First-principles data

crystal	symmetry	experiment	functional	result
Nb5 Sn4	#87	-	LDA	rigidity modulus 37 GPa; elastic modulus 99 GPa
B2 FeCo	#221	density 8.23 g/cm³ (wairauite, calculated from X-ray cell), bulk modulus 188 GPa (300 K)	r²SCAN	rigidity modulus 119 GPa; elastic modulus 297 GPa; Poisson's ratio 0.25; D<sub>calc</sub> 8.34 g/cm3; modulus of hydrostatic compression 201 GPa; universal elastic anisotropy index 0.49
As3 Y4	#166	-	r2SCAN+rVV10	rigidity modulus 38.3 GPa; elastic modulus 96.0 GPa; Poisson's ratio 0.25; D<sub>calc</sub> 5.19 g/cm3; modulus of hydrostatic compression 64.9 GPa; universal elastic anisotropy index 0.08
Al4 B4 Ba1 O14 Pb1	#2	-	r²SCAN	rigidity modulus 28 GPa; elastic modulus 71 GPa
BaSm2PdO5	P4/mbm	-	r²SCAN	rigidity modulus 64.9 GPa; elastic modulus 169 GPa; Poisson's ratio 0.30; D<sub>calc</sub> 7.92 g/cm3; modulus of hydrostatic compression 140 GPa; universal elastic anisotropy index 0.23
Au1 In1 Nd1	#189	-	r²SCAN	rigidity modulus 29.4 GPa; elastic modulus 79.1 GPa; Poisson's ratio 0.35; D<sub>calc</sub> 10.4 g/cm3; modulus of hydrostatic compression 85.8 GPa; universal elastic anisotropy index 4.7
wurtzite MgS	P63mc	-	r2SCAN+rVV10	rigidity modulus 20 GPa; elastic modulus 55 GPa
Cd1 Se3 Zn2	#9	-	r2SCAN+rVV10	rigidity modulus 23 GPa; elastic modulus 62 GPa
LaHfIn6	P4/mmm	-	r²SCAN	rigidity modulus 28.7 GPa; elastic modulus 75.3 GPa; Poisson's ratio 0.31; D<sub>calc</sub> 8.52 g/cm3; modulus of hydrostatic compression 66.3 GPa; universal elastic anisotropy index 0.02
Ag3 Au1 Zn4	#139	-	r²SCAN	rigidity modulus 23.0 GPa; elastic modulus 64.5 GPa; Poisson's ratio 0.40; D<sub>calc</sub> 10.4 g/cm3; modulus of hydrostatic compression 110 GPa; universal elastic anisotropy index 22
Ga1 Hg1 Te2	#166	-	r²SCAN	rigidity modulus 23 GPa; elastic modulus 61 GPa
Ca2 Mg1 Zn16	#160	-	r²SCAN	rigidity modulus 44.9 GPa; elastic modulus 113 GPa; Poisson's ratio 0.25; D<sub>calc</sub> 6.24 g/cm3; modulus of hydrostatic compression 76.3 GPa; universal elastic anisotropy index 0.12